| Crystal | Space group | System | Method | Remark | Result | observed |
|---|---|---|---|---|---|---|
| VPd₃Pt₄ | C2/m | - | DFT (r2SCAN) | - | mean Bader basin volume (V) 9.1 Å³; mean Bader basin volume (Pd) 14.1 Å³; mean Bader basin volume (Pt) 16.6 Å³ | - |
| melt-quenched amorphous 33.3Al₂O₃·52SiO₂·14.7MgO | - | - | r2SCAN+rVV10 | a learned potential made the glass | harmonic heat capacity (500 K) 1.00 J/(g K); harmonic heat capacity (600 K) 1.06 J/(g K) | - |
| La₃Cu | P4/mmm | - | DFT (PBEsol) | - | energy of formation -0.04 eV/atom | - |
| Nb₅Mo₄ | I4/mmm | - | SevenNet-l3i5 (machine-learned potential) | - | energy of formation -0.10 eV/atom | - |
| Sr₂NpZrO₆ | C2/m | - | DFT (r2SCAN) | - | energy above hull 23 meV/atom; cohesive energy 6.56 eV/atom; density 6.66 g/cm³; formation energy with spin-orbit coupling -3.477 eV/atom | - |
| Ni₇InP₂ | I4/mmm | - | DFT (r2SCAN) | - | resistivity times mean free path along worst axis 15.2 ×10⁻¹⁶ Ω m² | - |
| ZrP2S6 | P42/m | As on S's site, site 4j at 0.18 0.84 0 | r2SCAN with HSE06 band edges | - | unpaired electrons (charge +2) 1; unpaired electrons (charge +1) 0.00; unpaired electrons (charge 0) 1; unpaired electrons (charge -1) 0.00 | - |
| Ba6N3Se | P21/m | - | r2SCAN+rVV10 | - | states at the Fermi level 0.10 per eV per atom | - |
| In₂SnI₂Br₂ | C2/m | - | r2SCAN+rVV10 | - | energy above hull 48 meV/atom; cohesive energy 2.70 eV/atom; density 4.96 g/cm³; formation energy with spin-orbit coupling -0.597 eV/atom | - |
| TbNiIn | P6̄2m | - | DFT (r2SCAN) | - | colour CIELAB (L*) 78; colour CIELAB (a*) -3; colour CIELAB (b*) 3; colour CIELAB (C*) 5 | - |
| ScUCl6 | C2/m | - | r2SCAN+rVV10 | - | volume 27.6 Å³/atom | - |
| Gd3Os | Pnma | - | DFT (r2SCAN) | - | bulk modulus 62 GPa | - |
| FeAlF₅ | Immm | - | DFT (PBEsol) | - | net moment 0.57 μB/atom | - |
| ScAsO₄ (scandium orthoarsenate) | I4₁/a | - | DFT (LDA) | - | energy of formation -2.60 eV/atom | - |
| Rb₂In₂(Te₄O₁₀)(TeO₃)₂ | P1̄ | - | optB86b-vdW | - | volume 17.3 Å³/atom | volume 17.27 Å³/atom (298 K, diffraction) |
| Na₂TeI₆ | Fddd | - | r2SCAN+rVV10 | - | volume 39.1 Å³/atom | - |